Simulation summary

With r2SCAN, we obtain for Ni2TiS4 (Imma) an enthalpy of formation of -0.89 eV per atom. Calculations on Gd3Al5O12 (Ia-3d) with HSE12s yield a net spin moment of 1.05 μ_B/atom. Calculations on RuMnVGe (No. 216) with r2SCAN yield a density of states at the Fermi level of 0.14 per eV per atom. Calculations on Si(111)/PtSi(110) heterointerface with Sn atoms occupying Si sites (1.3 × 10¹⁴ atoms per square centimeter) with r2SCAN (remark: an idealized interface; this method failed its lab check) yield a Schottky barrier height for electrons of 0.36 eV and a Schottky barrier height to p-type material, φBp of 0.41 eV. Calculations on Zr2MnNa2S6 (No. 12) with r2SCAN yield a largest on-site spin moment (sphere-integrated) of 4.35 μ_B. Calculations on CuY2Si (No. 160) with r²SCAN+rVV10 yield a net spin moment of 0.02 μ_B/atom. Calculations on SrRuB2O6 (No. 148) with r2SCAN yield a size of the Ru NMR quadrupolar coupling CQ of 209 MHz, a highest pure quadrupole resonance frequency of ruthenium of 61.8 MHz, a B-site Vzz of 2.72 ×10²¹ V/m², an asymmetry parameter of the electric field gradient at B of 0.15, a size of the B NMR quadrupolar coupling CQ of 2.67 MHz and a highest pure quadrupole resonance frequency of boron of 1.34 MHz. With LAK, we obtain for BiTlS2 (No. 166) a lattice parameter a of 4.210 Å and a unit-cell parameter c of 22.797 Å. Experimentally, BiTlS2 (R-3m) has a = 4.104, c = 21.872 Å (295 K, diffraction). Calculations on the (001) surface of ZrNb2Mo2 (Cmcm) (4.7 Å film) with HSE03 (remark: doubtful: it includes the strain energy of another functional's geometry) yield an E_surf of 2.31 J/m². With PET-OMAD-S+D3(BJ) (machine-learned potential), we obtain for AlGaMgSe2STe (No. 1) an isotropic shear modulus μ (Hill approximation) of 19.48 GPa, an aggregate Young's modulus Y (VRH) of 50.26 GPa, a maximum zone-centre phonon frequency ω_max of the modelled cell of 410.3 cm^-1, an E_mix (ref. MgGaAlSe3Te and MgGaAlS3Te, both P1) of 1.150 meV per atom, a Poisson's ratio (Hill) of 0.290 and a vL (polycrystal) of 3.937 km s⁻¹. Calculations on Al5Ag3 (No. 35) with HSE06 yield an electronic density of states near the Fermi level (within about 0.2 eV) of 0.310 states/eV per atom. Calculations on interstitial hydrogen in In4As3P (No. 25) with r²SCAN+rVV10 with HSE06 band edges yield a trap level Et − Ev (+/0) of 0.63 eV and a trap depth Ec − Et (+/0) of 0.00 eV. With r²SCAN+U, we obtain for ZrMn2Ge4O12 (No. 125) an rms atomic displacement of manganese per Cartesian direction at 0 K of 0.046 Å, an rms atomic displacement of zirconium per Cartesian direction at 0 K of 0.032 Å, an rms atomic displacement of germanium per Cartesian direction at 0 K of 0.035 Å and an rms atomic displacement of oxygen per Cartesian direction at 0 K of 0.055 Å. With HSE06, we obtain for LaNaI4 (No. 10) a calculated VBM–CBM gap of 3.33 eV. With r2SCAN, we obtain for Al4CdO7 (No. 15) (at a temperature of 300 K) a κph ∥ a of 7.6 W/(m·K), a lattice thermal conductivity along the b axis of 7.4 W/(m·K) and a κph ∥ c of 9.8 W/(m·K). With r2SCAN, we obtain for AlInCu2Se2S2 (No. 5) (remark: signs depend on the cell's orientation) a Pockels tensor component r32 (electronic part) of -1.06 pm/V, a Pockels tensor component r43 (electronic part) of -1.08 pm/V, a Pockels tensor component r41 (electronic part) of -1.48 pm/V, a Pockels tensor component r63 (electronic part) of -1.47 pm/V, a Pockels tensor component r52 (electronic part) of -1.46 pm/V and a Pockels tensor component r61 (electronic part) of -0.24 pm/V. With r2SCAN, we obtain for InCuSSe (No. 9) a mean atomic volume of 22.8 Å³ per atom. Calculations on Os4CeB4 (No. 86) with HSE06 yield a maximum absolute local magnetic moment on Ce (atomic-sphere integration) of 0.87 μ_B. Calculations on interstitial hydrogen in post-perovskite MgGeO3 (No. 63) with DD-RSH-CAM (remark: further charges may be stable) yield a trap level Et − Ev (+/-) of 5.81 eV and a trap depth Ec − Et (+/-) of 0.43 eV. Calculations on Mg3ZnTe4 (P-43m) with r²SCAN and r²SCAN+rVV10 (remark: signs depend on the cell's orientation) yield a Pockels tensor component r41 (electronic part) of -2.04 pm/V. With r2SCAN, we obtain for Sc2Ag3GeSe6 (No. 12) a density of states at the Fermi level of 0.21 per eV per atom. Calculations on FrAuS (Cmcm) with r²SCAN+D3(BJ)-ATM yield a softest optical mode frequency at q = 0 (negative if unstable) of 25.67 cm^-1, a relative permittivity εr (electronic contribution, averaged over directions) of 4.322 and a n∞ (orientational average) of 2.079. With r²SCAN+rVV10, we obtain for AcCaPS (No. 160) an electron density-of-states effective mass of 0.95 m_0, a conduction-band effective DOS at 300 K of 2.3e+19 cm⁻³, an energy of the next conduction band above the lowest one of 2.81 eV, a mh* of 1.1 m_0, a m*_DOS,h of 1.7 m_0 and a valence-band effective DOS at 300 K of 5.6e+19 cm⁻³. With r2SCAN, we obtain for CsZn4BO11P2 (No. 11) a bulk elastic modulus of 49 GPa. Calculations on matlockite-type CaHCl with r2SCAN yield a stiffness coefficient c11 of 99.1 GPa, a stiffness coefficient c12 of 24.8 GPa, a stiffness coefficient c13 of 35.1 GPa, a stiffness coefficient c33 of 42.8 GPa, a stiffness coefficient c44 of 36.0 GPa and a stiffness coefficient c66 of 36.1 GPa. With r2SCAN, we obtain for Ti2Ir2Cu2GaAl (P-4m2) a Ti 3d orbital occupancy per atom of 2.9, a normalized first moment of the occupied Ti 3d projected density of states about EF of -2.48 eV, an Ir 5d orbital occupancy per atom of 8.1, a normalized first moment of the occupied Ir 5d projected density of states about EF of -3.34 eV, a Cu 3d orbital occupancy per atom of 9.7 and a normalized first moment of the occupied Cu 3d projected density of states about EF of -3.49 eV. With r2SCAN, we obtain for PtSc2Sb (No. 38) a reflectivity for light of wavelength 450 nm of 45 %, a reflectivity for light of wavelength 550 nm of 53 %, a reflectivity for light of wavelength 633 nm of 49 % and a reflectivity for light of wavelength 650 nm of 47 %. With r²SCAN+rVV10, we obtain for InSiTe3 (No. 162) a mass per unit volume of 5.58 g cm⁻³, a formation energy ΔEcp relative to the most competing phases of -40 meV per atom and an E_coh per atom of 3.29 eV per atom. Calculations on AlAu4Ca2Si3 (No. 115) with r2SCAN (remark: metallic, and in good metals electrons carry most of the heat) yield a K/μ of 2.65, a vl of 4.25 km s⁻¹, a shear wave velocity of 2.13 km s⁻¹, a vm of 2.39 km s⁻¹, a TD of 266 K and a κph,min of 0.66 W/(m·K). Calculations on CaSr3S4 (P4/mmm) (+1.5% biaxial strain in the (100) plane) with r2SCAN yield a strain energy of 4.090 meV per atom and a half-trace of the in-plane stress tensor (compression negative) of 1.606 GPa. Calculations on Zn2VN3 (Cmc21) with G0W0 with the Bethe-Salpeter equation (from r²SCAN) yield a lowest direct exciton energy (G0W0+BSE) of 2.43 eV and a calculated Eb of the optical-gap exciton of 0.16 eV. Calculations on niobium on the tungsten site in MoWS4 (No. 38) (in the growth limit that most favours this defect) with r²SCAN+rVV10 with HSE06 band edges yield a formation energy with the Fermi level at midgap of -0.45 eV.